Simulation summary

Ca2 In1 Rh4 Sn3 in P-4m2; DFT-r2SCAN; G-modulus 23.7 GPa; modulus of elasticity 66.1 GPa; Poisson ratio 0.39; density ρ 7.51 g/cm^3; bulk modulus under hydrostatic loading 103 GPa; universal anisotropy index A^U 0.43
O24 P6 Pb1 Ti4 in R-3; DFT-r2SCAN; computed minimum direct band gap with spin-orbit coupling 3.34 eV
Nb28.57O71.43 glass (at.%), fluorine in an interstitial position; DFT-HSE06 (remark: this method missed its lab check; a learned potential made the glass); spread (1σ) across sites of the vertical defect level above Ev for charge 0 to -1 0.19 eV
Ac2 Cd1 Mn1 O6 in C2/m; r2SCAN+U; Ac 5f orbital occupancy per atom 0.4; barycentre of the filled part of the Ac 5f band referenced to the valence band edge Ev -2.14 eV; O 2p orbital occupancy per atom 4.9; barycentre of the filled part of the O 2p band referenced to the valence band edge Ev -1.93 eV
Ta5 Ti2 in C2/m; DFT-r2SCAN; net magnetic moment μ 0.00 Bohr magnetons per atom
Cr1 Mg1 O4 in Cmcm; DFT-r2SCAN; phonon free energy Fph(50 K) 81 meV per atom; phonon free energy Fph(100 K) 80 meV per atom; phonon free energy Fph(200 K) 72 meV per atom; phonon free energy Fph(298 K) 58 meV per atom; phonon free energy Fph(600 K) -19 meV per atom; phonon free energy Fph(1000 K) -174 meV per atom
As2 Ga1 Nb5 in I4/mcm; DFT-r2SCAN; electric field gradient Vzz at Ga 4.75 ×10²¹ V/m²; Ga quadrupolar asymmetry parameter ηQ 0.00; Ga quadrupolar coupling magnitude 19.7 MHz; Ga NQR frequency ν_NQR (highest line) 9.83 MHz; electric field gradient Vzz at As 10.6 ×10²¹ V/m²; As quadrupolar asymmetry parameter ηQ 0.44
Ge1 Mn3 in Pm-3m, uniaxial strain ∥ [001]: +3%; DFT-PBEsol; cell volume per atom 11.7 Å3/atom
Br2 O5 Sb4 in P2_1/c, electrons in the conduction band; HSE06 + SOC; thermopower at 900 K for a doping level of 1e+18 cm⁻³ -662 μV K⁻¹; thermopower at 900 K for a doping level of 1e+19 cm⁻³ -465 μV K⁻¹; thermopower at 900 K for a doping level of 1e+20 cm⁻³ -276 μV K⁻¹; thermopower at 900 K for a doping level of 1e+21 cm⁻³ -122 μV K⁻¹
Cu2 In2 S1 Te3 in C2, neutral vacant copper site, Cu-rich; r2SCAN+rVV10; energy of formation with atoms fixed at their unrelaxed positions 0.41 eV
TaCoNiRh in Pmmm; r2SCAN + SOC; local orbital moment on Co for spin quantisation along the a axis 0.036 Bohr magnetons; local orbital moment on Rh for spin quantisation along the a axis 0.005 Bohr magnetons; m_orb(Co) for M ∥ c 0.055 Bohr magnetons
Na2PbCl6 in R-3; r2SCAN+rVV10; computed energy band gap of an isolated layer 2.46 eV; computed lowest single-layer direct bandgap 2.51 eV; computed single-layer band gap including spin-orbit interaction 2.48 eV
As4 Ba3 Cd2 Li2 in P-3m1; r2SCAN + SOC; valence-band ΔSO 0.28 eV; spin splitting of the valence band 0.00 meV; VB spin-splitting coefficient α 0.00 eV Å; spin splitting of the conduction band 0.00 meV; conduction-band spin-splitting constant α 0.00 eV Å
Ba3 P4 in Fdd2, for T = 300 K; r2SCAN+rVV10; cubic-to-harmonic force ratio in percent at classical thermal displacements 22; percentage share of four-phonon interactions in the scattering of heat-conducting phonons 10; percentage contribution of tunneling to thermal conductivity 7
Ce1 K2 O12 W3 in R-3m; DFT-r2SCAN; electric field gradient Vzz at W -20.8 ×10²¹ V/m²; W quadrupolar asymmetry parameter ηQ 0.70
Cu2ZnSn0.5Ge0.5S4 in I-4, random alloy; DFT-r2SCAN; mean nearest-neighbor Sn–S bond distance 2.43 Å; mean nearest-neighbor Ge–S bond distance 2.26 Å
C1 Nb1 Sc1 in Pmmn; DFT-r2SCAN; Fermi-level density of states 0.30 per eV per atom
Ba2 Ga1 Te5 Y1 in Cmc2_1; DFT-r2SCAN; computed bandgap 0.78 eV; vs lab value: band gap = 1.08 eV (powder, diffuse reflectance)
Bi1 O8 Pd6 in Fm-3m; DFT-r2SCAN; bare Drude plasma energy 1.21 eV; interband threshold energy Eib 1.19 eV; solar absorptivity of the opaque material 69 %; daylight transmittance of a 10 nm film 49 %; mean imaginary part of the interband dielectric function from 800 to 2500 nm 1.7
KTlHfCl6 in P-31c; r2SCAN+rVV10; electric field gradient Vzz at Hf 0.92 ×10²¹ V/m²; Hf quadrupolar asymmetry parameter ηQ 0.00; Hf quadrupolar coupling magnitude 74.7 MHz; Hf NQR frequency ν_NQR (highest line) 16.0 MHz; electric field gradient Vzz at Cl 6.85 ×10²¹ V/m²; Cl quadrupolar asymmetry parameter ηQ 0.30
Ni4As3SeS4 in R3; DFT-r2SCAN; PDOS(EF) of nickel 3d orbitals per eV per atom of Ni 0.48; PDOS(EF) of arsenic 4s orbitals per eV per atom of As 0.055; PDOS(EF) of arsenic 4p orbitals per eV per atom of As 0.20; PDOS(EF) of selenium 4p orbitals per eV per atom of Se 0.15; PDOS(EF) of sulfur 3p orbitals per eV per atom of S 0.19
corundum (Al2O3), zirconium dopant on an aluminum site paired with a germanium dopant on an aluminum site; PBE0 (remark: some electrons of Ge_Al–Zr_Al(-4) may be the host's own; Ge_Al–Zr_Al(-4) may not be converged; the host may rearrange around Ge_Al–Zr_Al(-4); some electrons of Ge_Al(-3) may be the host's own); pair binding energy ((Ge_Al-Zr_Al)[4-] formed from Ge_Al[3-] + Zr_Al[1-], > 0 is attractive) 0.99 eV
Co2 Ge2 Ni1 in R3m, pressurized to 12 GPa; DFT-HSE06; lowest zone-centre optic mode frequency (negative when imaginary) 143.0 cm^-1
MgAsS3 in C2/m, at 600 K; r2SCAN+rVV10; lattice thermal conductivity κL of an individual 100 nm crystallite along the a axis 3.4 W m⁻¹ K⁻¹; κL along b in a single 100 nm grain 3.2 W m⁻¹ K⁻¹; κL ∥ c (within one 100 nm grain) 0.92 W m⁻¹ K⁻¹